Formula; Symmetry; System; Theory; Remark; Result; measured
InNbO4 (indium niobium oxide); P2/c, No. 13; -; r²SCANh; -; incompressibility 189 GPa; bulk modulus = 179 GPa (powder, synchrotron X-ray diffraction under pressure)
Mg-In-Ga compound Mg6In2Ga; P-62m, No. 189; -; r²SCAN; -; "ratio of absorption cross-section to particle volume for a small sphere suspended in water at wavelengths of 400 to 700 nm 6.3 μm²/μm³; ratio of absorption cross-section to particle volume for a small sphere suspended in water at wavelengths of 700 to 1350 nm 2.3 μm²/μm³"; -
Ca-Cu-In compound Ca8CuIn2; C2/m, No. 12; -; r²SCAN; -; "stiffness coefficient c11 38.7 GPa; stiffness coefficient c12 18.1 GPa; stiffness coefficient c13 16.4 GPa; stiffness coefficient c22 53.4 GPa; stiffness coefficient c23 19.3 GPa; stiffness coefficient c33 41.4 GPa"; -
BaMgC2O6; R-3, No. 148; magnesium-site vacancy; r²SCAN with HSE06 band edges; -; "number of unpaired electrons in the 0 charge state 0.00; number of unpaired electrons in the -1 charge state 1; number of unpaired electrons in the -2 charge state 0.00"; -
TaMoB2 (tantalum molybdenum boride); Amm2, No. 38; dilute solid solution of copper; r²SCAN; -; "enthalpy of dissolution per Cu atom 1.32 eV; enthalpy of solution of Cu at saturation 1.32 eV; Cu-induced volume change per dopant atom 7.2 Å^3; enthalpy of solution at saturation relative to that from the pure element 0.00 eV"; -
Ga2AlP3 (gallium aluminum phosphide); I-4m2, No. 119; at 4.5 GPa; r²SCAN; -; average volume per atom 19 A^3/atom; -
AmOCl; P4/nmm, No. 129; -; r²SCAN; -; "average atomic basin volume of americium from Bader analysis 18.1 Å^3; average atomic basin volume of oxygen from Bader analysis 11.7 Å^3; average atomic basin volume of chlorine from Bader analysis 25.0 Å^3"; -
pyrochlore Hg2Sb2O7(111) surface; -; -; r²SCAN+rVV10; may be polar; γ_surf 1.6 J m⁻²; -
Mn2IrO6 (manganese iridium oxide); Pnnm, No. 58; -; r²SCAN+U; -; "principal EFG component Vzz at the Mn site 3.54 ×10²¹ V/m²; absolute value of the nuclear quadrupole coupling constant of manganese 28.3 MHz; highest zero-field quadrupole resonance frequency of the Mn nuclei 8.45 MHz"; -
Ca2BiVO6 (calcium bismuth vanadium oxide); Cmc21, No. 36; electrons as charge carriers; r²SCAN+SOC; The electrons are so heavy that they may hop rather than move in bands, which the calculation assumes; "S at carrier concentration 1e+18 cm⁻³ and T = 600 K -820 μV K⁻¹; S at carrier concentration 1e+19 cm⁻³ and T = 600 K -622 μV K⁻¹; S at carrier concentration 1e+20 cm⁻³ and T = 600 K -424 μV K⁻¹; S at carrier concentration 1e+21 cm⁻³ and T = 600 K -225 μV K⁻¹"; -
RaBa3SrO(O2)4; I4mm; (001) surface; HSE06, as a correction to r²SCAN; -; surface HSE06 electron affinity 1.58 eV; -
TiGe2 (010) (Fddd)/Li3As (0001) (P63/mmc); -; -; r²SCAN+rVV10; -; "minimum interfacial distance 2.54 Å; interface dipole 2.01 eV"; -
MnGe2F6(10-1) surface; P21/c, No. 14; top layer F, then F and F, from the bulk band edges; HSE; -; surface ionization potential (IP) 7.0 eV; -
CuFeO2 (01-12) (R-3m) covered by ZrTe3 (001) (P21/m); -; -; r²SCAN+rVV10 with HSE06 band edges; this method failed a lab check: a barrier's change between two metals on one substrate; "Schottky barrier Φn 0.97 eV; Schottky barrier Φp 0.75 eV"; -
Hf-Ta-Ru compound HfTa2Ru3; P4/mmm, No. 123; -; MS1; -; formation enthalpy -0.5 eV per atom; -
half-Heusler BiPdSc; -; at 600 kelvin; r²SCAN; -; "third-order anharmonic force in classically sampled thermal configurations as a percent of the harmonic force 25; Γ_4ph as a percentage of Γ_total for heat-carrying phonons 10; tunnelling contribution as a percentage of thermal conductivity 1"; -
K4SnSe4 (potassium tin selenide); Pnma, No. 62; -; TASK; -; computed TASK band gap indirectness (E_dir − Eg) 0.00 eV; -
AgNa2Fr3SbP; R3m, No. 160; -; PET-MAD-S 1.6 (machine-learned potential); without LO-TO splitting; highest-frequency Γ mode without LO–TO splitting 294 cm^-1; -
non-crystalline La–O (40 at.% La and 60 at.% O); -; gadolinium atom occupying a lanthanum site, site-averaged; HSE; "this method missed its lab check; a learned potential made the glass"; "ε_vert(+1→0) − E_VBM 2.37 eV; EC − Et, vertical transition +1 → 0 2.41 eV"; -
NiP2TeO9; Pnma, No. 62; -; r²SCAN+U; -; "energy above the convex hull 67 meV atom⁻¹; calculated density 3.78 g/cm3; formation energy per atom including spin-orbit coupling -1.784 eV per atom"; -
Mg-Pt-Al compound MgPt2Al; P4/mmm, No. 123; -; r²SCAN; -; "shear modulus μ 74.2 GPa; elastic modulus (E) 193 GPa; negative ratio of transverse to axial strain 0.30; calculated density 12.2 g/cm3; B 160 GPa; universal elastic anisotropy index 0.19"; -
CuPO3; C2/m, No. 12; -; r²SCAN shifted to the HSE06 gap; -; "optical absorption edge at 1 μm⁻¹ (direct transitions only) 3.75 eV; computed optical absorption onset relative to Eg 0.67 eV; optical absorption edge at 10 μm⁻¹ (direct transitions only) 4.49 eV; direct contribution to the absorption coefficient at 589 nm 0.00 per μm; ideal solar cell efficiency η (thickness L = 0.5 μm, direct absorption) 0.6 %"; -
Cs2NaInH6 (cesium sodium indium hydride); Fm-3m, No. 225; -; PBEsol+D3(BJ)-ATM; -; average volume per atom 16 A^3/atom; -
C7H4Cl5FOTi; P21/c, No. 14; -; r²SCAN+rVV10; -; "principal EFG component Vzz at the Ti site 1.48 ×10²¹ V/m²; EFG asymmetry parameter η at the Ti site 0.42; absolute value of the nuclear quadrupole coupling constant of titanium 8.87 MHz; highest zero-field quadrupole resonance frequency of the Ti nuclei 1.87 MHz; principal EFG component Vzz at the O site -13.5 ×10²¹ V/m²; EFG asymmetry parameter η at the O site 0.44"; -
Pd-Ag-Al compound Pd12Ag3Al; P4/mmm, No. 123; -; r²SCAN; -; computed bandgap 0.0 eV; -
amorphous Si76B24 oxynitride with 76% N; -; -; r²SCAN; a learned potential made the glass; DC dielectric constant 7.44; -
MgAgAs (magnesium silver arsenide); F-43m, No. 216; -; r²SCAN; -; formation enthalpy -0.4 eV per atom; -
HfCs2Cl5F; I4mm, No. 107; -; r²SCAN+rVV10 shifted to the HSE06 gap; -; "n(0) 1.71; optical dielectric constant 2.91; refractive index n (λ = 589 nm) 1.73; birefringence Δn at long wavelengths 0.035; refractive-index anisotropy at 589 nm 0.039; Abbe number Vd 41"; -
Ni5B16; Pmma; -; r²SCAN; -; "stiffness coefficient c44 179 GPa; stiffness coefficient c55 164 GPa; stiffness coefficient c66 174 GPa"; -
TlPaO3 (thallium protactinium oxide); Fd-3m, No. 227; -; r²SCAN; -; average volume per atom 19 A^3/atom; -
Ti-Cu-Al compound Ti2CuAl3; R-3m, No. 166; -; r²SCAN; metallic, and in good metals electrons carry most of the heat; "bulk-to-shear modulus ratio 1.36; longitudinal sound velocity vL 7.57 km/s; speed of sound (transverse waves) 4.61 km/s; mean sound speed 5.09 km/s; Debye characteristic temperature 613 K; κph,min 1.5 W m-1 K-1"; -
FeSc2NpO8 (iron scandium neptunium oxide); Cmmm, No. 65; -; r²SCAN+U; -; "Fe–O nearest-neighbor distance 1.95 Å; Np–O nearest-neighbor distance 1.98 Å; Sc–O nearest-neighbor distance 2.02 Å"; -